{"compound": "Hf2ON2", "space_group": "I4/mmm", "method": "r2SCAN meta-GGA", "average atomic volume at 300 K [Å³/atom]": 17.36, "ρ(300 K) [g/cc]": 7.67, "static bulk modulus [GPa]": 167, "B(0 K) [GPa]": 165, "B(300 K) [GPa]": 165, "heat capacity at constant pressure (T = 300 K) [J/(mol K)]": 94.0}
{"compound": "Ta4AlC3", "space_group": "P63/mmc", "method": "r2SCAN meta-GGA", "average atomic volume at 300 K [Å³/atom]": 12.87, "ρ(300 K) [g/cc]": 12.68, "static bulk modulus [GPa]": 246, "B(0 K) [GPa]": 242, "B(300 K) [GPa]": 239, "heat capacity at constant pressure (T = 300 K) [J/(mol K)]": 157.6, "experiment": "volume 12.64 Å³/atom (293 K, diffraction), density 13.18 g/cm³, bulk modulus 261 GPa (powder, anvil cell compression), heat capacity 185 J/(mol K) (β, ceramic, 298 K)"}
{"compound": "BiCuO3", "space_group": "Pnma", "method": "r2SCAN meta-GGA", "average atomic volume at 300 K [Å³/atom]": 14.57, "ρ(300 K) [g/cc]": 7.30, "static bulk modulus [GPa]": 43, "B(0 K) [GPa]": 42, "B(300 K) [GPa]": 41, "heat capacity at constant pressure (T = 300 K) [J/(mol K)]": 97.5}
{"compound": "GeTe2", "space_group": "I-42d", "method": "r2SCAN+rVV10", "average atomic volume at 300 K [Å³/atom]": 34.14, "ρ(300 K) [g/cc]": 5.31, "static bulk modulus [GPa]": 12, "B(0 K) [GPa]": 12, "B(300 K) [GPa]": 11, "heat capacity at constant pressure (T = 300 K) [J/(mol K)]": 72.3}